1. SnO2 (P2_1): N12 (remark: doubtful: this method may have relaxed the cell to another structure than the given one) volume 24 Å³ per atom [measured: SnO2 (P42/mnm): volume = 11.92 Å³/atom (diffraction)]
2. SnPt2S4Se2 (P3m1), -3% uniaxial strain along [1-100]: rVV10 volume 21 Å³ per atom